{"formula": "calciotantite (CaTa4O11)", "xc": "B3LYP", "calculated electronic band gap [eV]": 5.37, "observed": "band gap 4.4 eV (powder)"}
{"formula": "MoHf2Se3Te3", "sg": "P3m1", "xc": "DFT-r2SCAN", "calculated electronic band gap [eV]": 0.00}